Formula  Symmetry  Case  Method  Result  expt.
KCu₂S₂  Imm2, #44  wavelength: 633, thickness: 10  r2SCAN, from the optical spectrum  plasma energy of the free electrons 3.26 eV  -
Sr₂La₂Sb₃  I2₁3, #199  -  r²SCAN  energy above competing phases 32 meV/atom; states at Fermi level 0.58 per eV per atom  -
K3LiI4  Pm-3m  -  PBE+D3(BJ)  transverse speed of sound in a polycrystal 1.527 km/s; elastic Debye temperature 148.5 K  -
Cs₂AgAsSe₄  Fddd, #70  -  r2SCAN+rVV10  density 4.63 g/cm³; energy above competing phases 20 meV/atom; cohesive energy 3.04 eV/atom  -
(SCl₂)(POCl₃)  P2₁/m, #11  -  r2SCAN+D4  density 1.89 g/cm³; energy above competing phases 62 meV/atom  -
TiSnO₄  P2/c, #13  gap: HSE06, wavelength: 589, thickness: 500  an independent-particle absorption spectrum (r2SCAN, shifted to HSE06's gap)  Abbe number 24.9  -
ScYGaN3  P3m1  -  r²SCAN  energy of formation -1.37 eV/atom  -
gamma-CsPbI3  Pnma  gap: own, wavelength: 589, thickness: 500  r2SCAN+rVV10  computed Kane energy of the transition across the least direct gap 2.05 eV  -
LiAg₇  Fm3̄m, #225  -  GFN1-xTB (tight binding)  lowest optical phonon at the zone centre (negative if imaginary) 59.92 cm⁻¹  -
ordered Mg₀.₅Zn₀.₅O  R3̄m, #166  -  PET-OMAD-S (machine-learned potential)  elastic constant C44 71.86 GPa; Poisson's ratio (Hill average) 0.286; longitudinal speed of sound in a polycrystal 7.411 km/s; transverse speed of sound in a polycrystal 4.056 km/s; elastic Debye temperature 635.0 K  -
β-LiPb  Pm3̄m, #221  -  PBEsol, at 300 K with vibrations  volume at 300 K with vibrations by PBEsol 22.28 Å³ per atom  volume 21.84 Å³/atom (diffraction)
Ag₂RhO₂(AsO₄)  P1̄, #2  -  r²SCAN  largest atomic moment 0.66 μB; magnetisation 0.00 T; lead of parallel spins over the best other order -12 meV per magnetic atom  -